SevenNet-0 (machine-learned potential) gives full-Heusler Ru2SiV (at 5 GPa) (remark: not the ground state) a lowest q = 0 optical phonon frequency ν_opt (minus sign if imaginary) of 77.34 1/cm.
HSE06 predicts that ZnMg2 [I4/mcm] has a lowest q = 0 optical phonon frequency ν_opt (minus sign if imaginary) of 108.0 1/cm.
r2SCAN gives silver aluminate (AgAlO2) [Pna2_1] a lowest q = 0 optical phonon frequency ν_opt (minus sign if imaginary) of 48.99 1/cm, a mean electronic dielectric constant ε∞ of 3.854 and an orientationally averaged refractive index in the long-wavelength limit of 1.963.
r2SCAN predicts that CsKLuInCl6 [R3] has a lowest q = 0 optical phonon frequency ν_opt (minus sign if imaginary) of 37.30 1/cm, a mean electronic dielectric constant ε∞ of 2.913, an orientationally averaged refractive index in the long-wavelength limit of 1.707 and a refractive index difference ne − no of -0.028.
r2SCAN predicts that CdHg3SSe2Te [Amm2] has a lowest q = 0 optical phonon frequency ν_opt (minus sign if imaginary) of 16.45 1/cm.
r2SCAN gives TiMnMo [Imma] (remark: doubtful) a lowest q = 0 optical phonon frequency ν_opt (minus sign if imaginary) of 150.0 1/cm.
r2SCAN gives B5Bi2As2Sb [R3m] a lowest q = 0 optical phonon frequency ν_opt (minus sign if imaginary) of 51.76 1/cm.
r2SCAN predicts that ordered Si0.5Sn0.5 [Cm] (at 3 GPa) has a lowest q = 0 optical phonon frequency ν_opt (minus sign if imaginary) of 44.31 1/cm.
HSEsol predicts that Cr2Mn3Al [P4/mmm] has a lowest q = 0 optical phonon frequency ν_opt (minus sign if imaginary) of 150.7 1/cm.
PBEsol predicts that Br5CdClRbY [P1] (+2% uniaxial strain along [001]) has a lowest q = 0 optical phonon frequency ν_opt (minus sign if imaginary) of 30.56 1/cm, a mean electronic dielectric constant ε∞ of 3.084 and an orientationally averaged refractive index in the long-wavelength limit of 1.756.
PBEsol gives BGa4Sb5 [I-4] a lowest q = 0 optical phonon frequency ν_opt (minus sign if imaginary) of 68.77 1/cm, an average κL at 300 K of 18.95 W/m-K, a κL perpendicular to c at 300 K of 18.65 W/m-K, a phonon thermal conductivity along the c-axis at 300 K of 19.55 W/m-K and an isotopically pure lattice thermal conductivity κ_pure at 300 K, averaged over x, y and z of 19.21 W/m-K.
r2SCAN gives CaAl2Si2-type As2BaCd2 (at 0.5 GPa) a lowest q = 0 optical phonon frequency ν_opt (minus sign if imaginary) of 57.77 1/cm, an average κL at 300 K of 3.772 W/m-K, a κL perpendicular to c at 300 K of 4.091 W/m-K, a phonon thermal conductivity along the c-axis at 300 K of 3.133 W/m-K and an isotopically pure lattice thermal conductivity κ_pure at 300 K, averaged over x, y and z of 3.810 W/m-K. Experiment gives As2BaCd2 (P-3m1) at ambient pressure a thermal conductivity of 2.83 W/(m K) (polycrystal, 295 K, laser flash) and a thermal conductivity of 2.8 W/(m K) (polycrystal, 300 K, less the electrons' part).
GAM gives As3Ga2In2Sb [P3m1] (at 1.5 GPa) a lowest q = 0 optical phonon frequency ν_opt (minus sign if imaginary) of 30.66 1/cm.
MACE-MPA-0 (machine-learned potential) predicts that Cu2MgRh [I4/mmm] (remark: doubtful: it relaxed to a cell whose proportions differ from the given one's by over 8%) has a lowest q = 0 optical phonon frequency ν_opt (minus sign if imaginary) of 132.6 1/cm.
PET-OMat-S+D3(BJ) (machine-learned potential) predicts that AgLuSSe [C2/m] has a lowest q = 0 optical phonon frequency ν_opt (minus sign if imaginary) of 48.12 1/cm.
MACE-MPA-0 (machine-learned potential) gives C6Nb3Ta2Ti [P3m1] a lowest q = 0 optical phonon frequency ν_opt (minus sign if imaginary) of 82.89 1/cm.
MACE-MPA-0 (machine-learned potential) predicts that Hg2NiRh [P4/mmm] (on the lattice of RhNiZn2) has a lowest q = 0 optical phonon frequency ν_opt (minus sign if imaginary) of 71.26 1/cm.
PBEsol gives lithium hexahydridoplatinate(IV) (Li2PtH6) [Fm-3m] (+1.2% biaxial strain in the (001) plane) a lowest q = 0 optical phonon frequency ν_opt (minus sign if imaginary) of 177.4 1/cm, a mean electronic dielectric constant ε∞ of 4.382, an orientationally averaged refractive index in the long-wavelength limit of 2.093 and a refractive index difference ne − no of 0.001.
HSE03 gives L10 NiFe [P4/mmm] (+1% biaxial strain in the (110) plane) a lowest q = 0 optical phonon frequency ν_opt (minus sign if imaginary) of 199.7 1/cm.
MACE-MPA-0 (machine-learned potential) predicts that In3Ru [P4_2/mnm] has a lowest q = 0 optical phonon frequency ν_opt (minus sign if imaginary) of 45.13 1/cm.
r2SCAN gives InGaBi2 [I-42d] (remark: metallic, and in good metals electrons carry most of the heat; the lattice part leaves out scattering by electrons, so may be too high) a lowest q = 0 optical phonon frequency ν_opt (minus sign if imaginary) of 28.06 1/cm, an average κL at 300 K of 8.731 W/m-K, a κL perpendicular to c at 300 K of 9.008 W/m-K, a phonon thermal conductivity along the c-axis at 300 K of 8.176 W/m-K and an isotopically pure lattice thermal conductivity κ_pure at 300 K, averaged over x, y and z of 8.742 W/m-K.
CHGNet 0.3.0 (machine-learned potential) predicts that CuPd5Ti2 [I4/mmm] (-1.2% biaxial strain in the (001) plane) has a lowest q = 0 optical phonon frequency ν_opt (minus sign if imaginary) of 42.81 1/cm.
PBEsol predicts that BrClFr [C2/m] (at 2 GPa) has a lowest q = 0 optical phonon frequency ν_opt (minus sign if imaginary) of 19.63 1/cm, a mean electronic dielectric constant ε∞ of 3.877 and an orientationally averaged refractive index in the long-wavelength limit of 1.969.
r2SCAN gives lanthanum tungsten nitride (LaWN3) [P2_1/m] (on the lattice of YWN3) a lowest q = 0 optical phonon frequency ν_opt (minus sign if imaginary) of 83.19 1/cm, a mean electronic dielectric constant ε∞ of 7.062 and an orientationally averaged refractive index in the long-wavelength limit of 2.658.